According to OFR2, tetragonal GaAgS2 has an effective isotropic shear modulus μ of 18.8 GPa, a Young's modulus (isotropic average) of 51.8 GPa, a polycrystalline Poisson's ratio ν of 0.381, an elastic stiffness coefficient c11 of 95.4 GPa, an elastic stiffness coefficient c12 of 67.6 GPa and an elastic stiffness coefficient c13 of 63.2 GPa. As measured, GaAgS2 (I-42d) has a shear modulus of 19 GPa, a Young's modulus of 52 GPa, a Poisson's ratio of 0.37, a C11 of 87.9 GPa (chalcopyrite, Brillouin scattering), a C12 of 56 GPa (average of published measurements) and a C13 of 59.2 GPa (chalcopyrite, Brillouin scattering). At the HSE06+D3 level, AlTa2C MAX phase in P6_3/mmc, hexagonal shows an effective isotropic shear modulus μ of 141 GPa, a Young's modulus (isotropic average) of 350 GPa, a polycrystalline Poisson's ratio ν of 0.241, an elastic stiffness coefficient c11 of 380 GPa, an elastic stiffness coefficient c12 of 151 GPa and an elastic stiffness coefficient c13 of 145 GPa. Experiment gives it a shear modulus of 121 GPa (polycrystal, experiment), a Young's modulus of 292 GPa (polycrystal, experiment) and a Poisson's ratio of 0.2 (211 MAX phase).